DFT results

r2SCAN+rVV10 predicts that SbSc₂ (space group P4/nmm) has a B0 of 79 GPa. r2SCAN+U predicts that Ce2SiO4Te (space group Pbcm) has a centroid of the Ce-projected phonon DOS of 119 cm^-1, a centroid of the Si-projected phonon DOS of 570 cm^-1, a centroid of the O-projected phonon DOS of 452 cm^-1 and a centroid of the Te-projected phonon DOS of 102 cm^-1. DFT (r2SCAN) gives the O₆Ti₂V (100) surface (space group Pnnm) (4.7 Å thick) a VBM depth below vacuum of 5.66 eV. an estimate of Ce³⁺'s light (PBEsol ΔSCF and a learned potential's force constants, scaled to measurement) predicts that Cl₄Lu₂S (space group Pnna) has an estimated Eem (Ce³⁺, 5d→4f) of 3.11 eV. DFT (r2SCAN) gives RuSc₂Si₂ (space group C2/m) a Tc assuming an effective Coulomb repulsion μ* of 0.10 of 1.2 K and a Tc assuming an effective Coulomb repulsion μ* of 0.16 of 0.20 K. r2SCAN+rVV10 predicts that Y6OsBr10 (space group P-1) has a minimum yttrium–osmium bond distance d_min of 2.53 Å and a minimum yttrium–bromine bond distance d_min of 2.76 Å. r2SCAN with HSE06 band edges gives barium at the potassium position in Ge₂K₂O₇Zr (space group C2/c) (at the chemical potential limit most favorable to the defect) an energy of defect formation with the Fermi level at the gap centre of -0.43 eV. MS-PBEl predicts that AgAlO₂ (space group P6₃/mmc) (+2% strain applied along the [0001] axis) has a computed Eg^dir of 2.461 eV. DD-RSH-CAM predicts that aluminum at the silicon position in Ca₂Li₄MgN₆Si₂ (space group C2/m) (remark: further charges may be stable) has a (0/+) charge transition level above the VBM of 0.33 eV, a (0/+) charge transition level below the CBM of 5.22 eV, a (−/0) charge transition level above the VBM of 1.26 eV and a (−/0) charge transition level below the CBM of 4.29 eV. DFT (r2SCAN) gives Pd₃SrTe (space group I4mm) a density of states at the Fermi level of 0.78 per eV per atom. rVV10 predicts that Ag2WSe4 (space group I-42m) has a wavenumber of the lowest-lying optical phonon at the Brillouin zone centre (negative if imaginary) of 37.87 cm^-1. PBE0 predicts that Ba₂O₁₁Te₂V₂ (space group P2₁/m) has a computed minimum direct band gap of 5.47 eV. SevenNet-l3i5 (machine-learned potential) predicts that ordered Cd₀.₂Zn₀.₈Se₀.₈Te₀.₂ (space group R3m) ((112̄0) biaxial strain, ε = +1.6%) has a mean atomic volume of 26.3 Å3/atom. GFN1-xTB (tight binding) gives B₄InNP₄ (space group R3m) a wavenumber of the lowest-lying optical phonon at the Brillouin zone centre (negative if imaginary) of 72.10 cm^-1. DFT (r2SCAN) gives NbH (space group Cccm) a ħω_p,a of 5.5 eV, a plasma frequency along the b axis of 6.0 eV and a ħω_p,c of 5.8 eV. DFT (r2SCAN) gives C₂Nb₃Sn₂Zr (space group P3m1) an average interband ε₂ between 800 and 2500 nm of 35. DFT-PBEsol gives a neutral helium interstitial defect in Cl₆Cu₂InTl (space group R3̄) (40 atoms per supercell, pure elements as reference) an E_form of 0.10 eV. DFT (r2SCAN) predicts that AuBaGeSi₂Sr (space group Fmmm) has a ΔEf of -0.68 eV/atom. DFT (r2SCAN) gives AgLa₂Zn₆ (space group Fm3̄m) an unscreened plasma frequency of 3.47 eV, a square root of the mean-square Fermi velocity of 3.37 ×10⁵ m/s and a figure of merit ρ0λ of 14.9 ×10⁻¹⁶ Ω m². HSE06+SOC predicts that electrons in Sr3(BO3)P (space group P63/mmc) has a max. power factor/τ (Seebeck magnitude ≥ 100 μV/K, T = 300 K) of 2.6 ×10¹⁰ W/(m K² s). DFT (r2SCAN) predicts that Cu₆TiZn (space group C2/m) has a magnitude of the Zn quadrupole coupling constant of 5.30 MHz and a highest Zn NQR frequency of 1.47 MHz. DFT (r2SCAN) gives Cu₃Se₂Te₂V (space group Cmm2) (at a temperature of 600 K) a frequency at 50% cumulative lattice thermal conductivity of 35 cm^-1 and a frequency at 90% cumulative lattice thermal conductivity of 67 cm^-1. DFT (r2SCAN) gives Zr5NiAs3 (space group P63/mcm) an ε″ (interband, 0.5 eV) of 57, an ε″ (interband, 0.75 eV) of 50, an ε″ (interband, 1 eV) of 35, an ε″ (interband, 1.25 eV) of 29, an ε″ (interband, 1.5 eV) of 21 and an ε″ (interband, 2 eV) of 20. DFT (r2SCAN) gives SrScAu2Ga2 (space group P-3m1) a number of 3d electrons per scandium atom in filled states of 1.9, an occupied Sc 3d band centre relative to EF of -2.23 eV, a number of 5d electrons per gold atom in filled states of 9.6, an occupied Au 5d band centre relative to EF of -5.06 eV, a number of 4s electrons per gallium atom in filled states of 1.4 and an occupied Ga 4s band centre relative to EF of -6.41 eV. In experiments on Ag2S (α), the formation enthalpy is -32.6 kJ/mol (298.15 K). DFT (r2SCAN) gives Ag₂S (space group P2₁2₁2₁) a ΔEf of -0.11 eV/atom. DFT (r2SCAN) predicts that CNP₂V₄ (space group P3̄m1) has a principal EFG component Vzz at the C site of 0.38 ×10²¹ V/m², an EFG asymmetry parameter η at the C site of 0.00, a principal EFG component Vzz at the P site of -3.73 ×10²¹ V/m², an EFG asymmetry parameter η at the P site of 0.00, a principal EFG component Vzz at the N site of 0.24 ×10²¹ V/m² and an EFG asymmetry parameter η at the N site of 0.00. DFT (r2SCAN) gives the corundum-type Mg₄Nb₂O₉ (101̄0) surface (terminated by Mg₂O₂ over O, from the bulk band edges) a surface electron affinity (EA) of 2.09 eV. DFT-PBEsol gives Fe₅Ga (space group Cmmm) ((001) biaxial strain, ε = +1.6%) a wavenumber of the lowest-lying optical phonon at the Brillouin zone centre (negative if imaginary) of 83.24 cm^-1. r2SCAN+rVV10 gives C2/m Ni3Sn4(100) on Pna21 ZnSiN2(120) a minimum distance across the interface d_min of 1.84 Å. r2SCAN+rVV10 gives amorphous 61.1SnO₂-20.8Ga₂O₃-18.1In₂O₃ (mol%) (remark: a learned potential made the glass) a density (d) of 6.359 g/cm^3, a Young's modulus of 121 GPa, a mean cation coordination number of 5.49, a mean bond distance of 2.051 Å and a formation energy per atom of -1.83 eV/atom. DFT (r2SCAN) gives the (1-11) surface of Y15Ag16BiSe32 (space group P1) a specific surface energy of 0.54 J/m². DFT (r2SCAN) predicts that the (001) surface of La2CuSbS6 (space group P21/c) (ending in La2S2 over 2 S) has a WF of 3.93 eV.